First-principles data

[r2SCAN] tetragonal YFeIrGe2 (I-4m2): average volume per atom = 17.1 Å³ per atom
[HSE06] rhombohedral In4GaP3Sb2 (R3m), pressure: 2 GPa: average volume per atom = 27.3 Å³ per atom
[r2SCAN] cubic FePd6Bi (Fm-3m): average volume per atom = 15.8 Å³ per atom
[r2SCAN] trigonal Hf3Mn8In (P3m1): average volume per atom = 15.9 Å³ per atom
[r2SCAN] tetragonal Sr2In5Sn (I4mm): average volume per atom = 29.9 Å³ per atom
[PBEsol] tetragonal MnMo3Co4 (I4/mmm): average volume per atom = 12.0 Å³ per atom
[r2SCAN] tetragonal BaRh2B2 (I4/mmm): average volume per atom = 17.5 Å³ per atom [lab value: volume 17.24 Å³/atom (diffraction)]
[rVV10] cubic SiF4 (silicon(IV) fluoride) (I-43m) (remark: doubtful: two programs disagree under rVV10): average volume per atom = 14.7 Å³ per atom [lab value: volume 15.83 Å³/atom (diffraction)]